{"compound": "tetragonal Y₅Rh₄Zn intermetallic", "space_group": "P4/mmm", "method": "r²SCAN", "DOS at E_F [per eV per atom]": 0.46}
{"compound": "hexagonal YGa₂ intermetallic", "space_group": "P6/mmm", "method": "r²SCAN", "net magnetic moment μ [Bohr magnetons per atom]": 0.0}
{"compound": "cubic palladium scandium oxide Pd₆ScO₈", "space_group": "Fm3̄m", "method": "r²SCAN", "phonon energy ħω below which 50% of the resistivity ρ(77 K) arises [meV]": 9.3}
{"compound": "tetragonal Co₂NiSn intermetallic", "space_group": "P4/mmm", "method": "HSE", "remark": "without LO-TO splitting", "maximum zone-center phonon frequency (no LO-TO splitting) [cm-1]": 255}
{"compound": "tetragonal Ni₁₅Ge₄Si", "space_group": "P4/mmm", "method": "r²SCAN", "free-carrier plasma frequency [eV]": 1.85, "root-mean-square Fermi velocity [×10⁵ m/s]": 1.75, "ρ_0 × λ [×10⁻¹⁶ Ω m²]": 29.8, "minimum plasma energy ħω_p [eV]": 1.64, "maximum plasma frequency [eV]": 1.94, "resistivity scaling figure of merit ρλ for the best axis [×10⁻¹⁶ Ω m²]": 25.9}
{"compound": "monoclinic C₆H₁₅N₃O₇", "space_group": "P2₁", "method": "r2SCAN+D3(BJ)", "longest H–neighbour distance in the first coordination sphere [Å]": 1.091}
{"compound": "rhombohedral Ga", "space_group": "R3̄m", "system": "under 1 GPa", "experiment": "Ga (Cmcm) at ambient pressure: volume = 18.63 Å³/atom (220 K, diffraction)", "method": "GGA-PBEsol", "volume [A^3/atom]": 22}
{"compound": "tetragonal Rb₂IrBr₂Cl₄", "space_group": "I4/mmm", "method": "r2SCAN+rVV10", "net magnetic moment μ [Bohr magnetons per atom]": 0.1}
{"compound": "orthorhombic Zr₂O(PO₄)₂", "space_group": "Cmce", "system": "n-type conduction", "method": "r2SCAN+SOC", "S (900 K, doping 1e+18 cm⁻³) [uV/K]": -778, "S (900 K, doping 1e+19 cm⁻³) [uV/K]": -579, "S (900 K, doping 1e+20 cm⁻³) [uV/K]": -381, "S (900 K, doping 1e+21 cm⁻³) [uV/K]": -179}
{"compound": "orthorhombic Au₄InGeSb₂", "space_group": "Fmmm", "method": "r²SCAN", "absorption cross section per unit volume of a small sphere in water from 400 to 700 nm [μm²/μm³]": 7.1, "absorption cross section per unit volume of a small sphere in water from 700 to 1350 nm [μm²/μm³]": 2.0}
{"compound": "film of MgPSe₃(0001) on Sb₂Te₃(0001), coincidence cell 2", "method": "r2SCAN+rVV10", "W_sep [J/m²]": 0.216, "minimum atom–atom distance between film and substrate [Å]": 3.70, "interface dipole potential step ΔV [eV]": -0.0363}
{"compound": "C8H7N3O2", "space_group": "P-1", "method": "HSE", "calculated band gap [eV]": 3.7}
{"compound": "rhombohedral RbIn(SeO₄)₂", "space_group": "R3̄", "method": "r²SCAN", "main component V_zz of the EFG tensor at Rb [×10²¹ V/m²]": 4.89, "quadrupole asymmetry parameter for rubidium": 0.00, "magnitude of C_Q(Rb) [MHz]": 15.8, "frequency of the uppermost Rb NQR line [MHz]": 7.89, "main component V_zz of the EFG tensor at In [×10²¹ V/m²]": -1.90, "quadrupole asymmetry parameter for indium": 0.00}
{"compound": "K2CrO4", "space_group": "Pnma", "system": "on the r2SCAN structure", "method": "diffusion Monte Carlo", "cohesive energy (E_c) [eV/atom]": 4.17}
{"compound": "Sr-åkermanite (Sr₂MgSi₂O₇)", "space_group": "P4̄2₁m", "method": "strained cells' stresses (r2SCAN+rVV10)", "longitudinal modulus used as AMSET input [GPa]": 164}
{"compound": "orthorhombic Au₁₁Bi₃ intermetallic", "space_group": "Immm", "method": "r²SCAN", "real part of the dielectric constant at a wavelength of 633 nm": -15, "ε″(633 nm)": 25}
{"compound": "cubic copper nickel cobalt sulfide CuNiCo₄S₈", "space_group": "F4̄3m", "method": "r²SCAN", "average Cu Bader charge [e]": 0.60, "average Ni Bader charge [e]": 0.62, "average Co Bader charge [e]": 0.78, "average S Bader charge [e]": -0.54}
{"compound": "triclinic Zn(HF)₂(AsF₆)₂", "space_group": "P1̄", "method": "r2SCAN+rVV10", "calculated band gap [eV]": 5.8}
{"compound": "cubic cesium sodium zinc fluoride Cs₂NaZnF₆", "space_group": "Fm3̄m", "system": "(111)-plane biaxial strain: +1%", "method": "TASK", "remark": "doubtful: the average over energy may be far from the value at the Fermi level itself, and can even change the other way", "average DOS within approximately ±0.2 eV of the Fermi level [states/eV per atom]": 0.977}
{"compound": "D03 Fe₃Al", "system": "zinc atom occupying an iron lattice site (next to 8 Fe), 1 of 24 replaced", "method": "MACE-MPA-0 (machine-learned potential)", "ΔE_sub [eV]": 0.6}
{"compound": "orthorhombic rubidium silver strontium chloride Rb₂AgSrCl₅", "space_group": "Cmc2₁", "method": "r2SCAN+rVV10", "electron effective mass [mₑ]": 0.47}
{"compound": "tetragonal BeCdSi₂P₄", "space_group": "I4̄", "system": "oxygen atom occupying a phosphorus lattice site", "method": "r2SCAN with HSE06 band edges", "remark": "further charges may be stable", "PL band width W(300 K) for hole capture by the -1 state [eV]": 0.41}
{"compound": "orthorhombic copper iron rhodium oxide CuFeRhO₄", "space_group": "C222₁", "method": "r2SCAN+U", "net magnetic moment μ [Bohr magnetons per atom]": 0.6}
{"compound": "β-Ga2O3", "space_group": "C2/m", "system": "Mg on Ga's site next to S on O's site", "method": "HSE", "metastable (1+/0) donor level above the valence band [eV]": 2.38, "metastable (1+/0) donor level below the conduction band [eV]": 1.81, "metastable (0/1-) acceptor level above the valence band [eV]": 1.70, "metastable (0/1-) acceptor level below the conduction band [eV]": 2.49}
{"compound": "triclinic strontium manganese nitride Sr₃MnN₄", "space_group": "P1", "method": "r²SCAN", "calculated density [g/cc]": 4.70}
{"compound": "monoclinic bismuth magnesium oxide BiMgO₃(001)", "space_group": "P2₁/c", "system": "MgO termination above MgO, from the bulk band edges", "method": "r²SCAN", "conduction band minimum below the vacuum level [eV]": 4.4}
{"compound": "triclinic C₁₀H₁₃O₁₁Pr(111)", "space_group": "P1̄", "system": "H termination above H₂O", "method": "r2SCAN+rVV10", "out-of-plane displacement of outer hydrogen atoms (positive away from the slab centre) [Å]": -0.01}
{"compound": "monoclinic cesium tantalum fluoride Cs₂TaF₇", "space_group": "C2/c", "method": "HSE", "calculated band gap [eV]": 7.7}
{"compound": "monoclinic CaV₂(PO₄)₂", "space_group": "C2/c", "method": "r2SCAN+U", "main component V_zz of the EFG tensor at Ca [×10²¹ V/m²]": 1.89, "quadrupole asymmetry parameter for calcium": 0.74, "magnitude of C_Q(Ca) [MHz]": 1.86, "frequency of the uppermost Ca NQR line [MHz]": 0.376}
{"compound": "orthorhombic LaRhPt intermetallic", "space_group": "Imma", "method": "r²SCAN", "La 5d projected DOS at the Fermi level (states/eV per La atom)": 0.60, "La 4f projected DOS at the Fermi level (states/eV per La atom)": 0.087, "Rh 4d projected DOS at the Fermi level (states/eV per Rh atom)": 0.60, "Pt 5d projected DOS at the Fermi level (states/eV per Pt atom)": 0.33}
{"compound": "orthorhombic Sc₃O₂F₅", "space_group": "Pnma", "method": "r²SCAN", "highest lattice vibrational frequency [cm-1]": 699, "frequency of the uppermost LO branch as q → 0 [cm-1]": 699, "centroid of the phonon DOS [cm-1]": 334, "Debye temperature from the mean lattice vibrational frequency [K]": 640, "largest gap in the phonon spectrum [cm-1]": 10, "energy of zero-point lattice vibrations [meV/atom]": 62.1}
{"compound": "orthorhombic holmium hafnium sulfide Ho₂HfS₅", "space_group": "Pnma", "method": "r²SCAN", "m_e* along b [mₑ]": 0.48, "electron effective mass along the c axis [mₑ]": 0.84, "effective mass of electrons along the crystallographic a axis [mₑ]": 1.2}